DFT results

- fluorite CaF<sub>2</sub>, +1% uniaxial strain along [001]: PBE+D3 average volume per atom 13.9 A^3/atom [measured: unstrained CaF2 (Fm-3m): volume = 13.59 Å³/atom (diffraction)]
- ordered Ta<sub>0.5</sub>Nb<sub>0.5</sub>Ir<sub>3</sub> in Fm-3m, no. 225: DFT-LDA theoretical E<sub>gap</sub> 0.00 eV
- TiPt2Al3 in Pn-3m: r2SCAN meta-GGA flat-surface solar absorptance 47 %, Q<sub>LSP</sub> (−ε′/ε″) at 633 nm 0.00, reflectivity at 633 nm 39 %, visible light transmittance of a film 10 nm thick 27 %, polarization contrast in reflectance at 633 nm 0 points, intermediate principal plasma energy normalized to the largest 1
- Ga1 Ir3 Si1 Y1 in P-6m2, no. 187: r2SCAN meta-GGA frequency of the highest optical mode at q = 0 neglecting LO–TO splitting 421 1/cm, lowest optical phonon frequency 44 1/cm, vibrational frequency of yttrium moving in phase with its own copies 92 1/cm
- ordered InSb<sub>0.75</sub>P<sub>0.25</sub> in P-43m, no. 215, on the lattice of In4As3P: GGA-PBEsol (remark: doubtful: the gap is so narrow that the bands may be crossed or inverted) theoretical min. direct gap 0.139 eV
- Ir1 Mg2 Sn2 in I4<sub>1</sub>/amd, no. 141: r2SCAN meta-GGA magnetic moment per atom 0.00 μB/atom
- BeFe2(SO4)F4 in Amm2: r²SCAN+U calculated density 3.50 g cm⁻³, formation energy with respect to competing phases 11 meV atom⁻¹
- B2 Lu1 Ni2 in I4/mmm, no. 139, no spin: r2SCAN meta-GGA bulk modulus 198 GPa
- ordered Sc<sub>0.5</sub>In<sub>0.5</sub>N in R3m, no. 160, at 2.5 GPa: GGA-PBEsol lattice constant a 3.470 Å, lattice parameter c 16.78 Å, calculated density 5.346 g cm⁻³, avg. NN distance r<sub>NN</sub> 2.093 Å, d<sub>min</sub>(N–first shell) 2.067 Å, longest N–X distance (X = first-shell neighbor) 2.156 Å
- Sr2FeMoO6 in P4/mmm: r2SCAN meta-GGA magnetic moment per atom 0.00 μB/atom [measured: Sr2FeMoO6 (double perovskite, I4/m): saturation moment per atom = 0.3 μB (approximate, low temperature)]
- nickeline (NiAs), at 8 GPa: GGA-PBEsol N(E) within ~0.2 eV of E<sub>F</sub> 0.507 states/eV per atom, average Fermi velocity 6.128 10⁵ m/s, G<sub>Hill</sub> 59.39 GPa, Young's modulus E in the Hill approximation 161.5 GPa, elastic tensor component C<sub>11</sub> 254.5 GPa, elastic tensor component C<sub>12</sub> 176.8 GPa
- B2 V1 in P6/mmm, no. 191, on the lattice of TaB2: GGA-PBEsol mean ρ<sub>0</sub> × λ over crystal directions 7.511 10⁻¹⁶ Ω m², basal-plane ρλ 8.257 10⁻¹⁶ Ω m², ρ<sub>0</sub> × λ (∥ c) 6.361 10⁻¹⁶ Ω m², Hill-averaged Poisson ratio 0.119, aggregate compressional wave velocity V<sub>P</sub> 8.802 km/s, polycrystalline transverse sound velocity 5.790 km/s
- H3 Li1 Ni1 in Cmcm, no. 63: r2SCAN meta-GGA average volume per atom 6.7 A^3/atom
- NbPt in P63/mmc: MACE-MPA-0 (machine-learned potential) lowest Γ-point phonon frequency excluding acoustic modes (imaginary reported as negative) 52.13 1/cm
- In1 Ti2 in I4/mmm, no. 139: LAK theoretical E<sub>gap</sub> 0.00 eV
- TiNbC2 in P63/mmc: r2SCAN meta-GGA calculated density 6.40 g cm⁻³, cohesive energy per atom 7.36 eV/atom, N(E<sub>F</sub>) 0.485 per eV per atom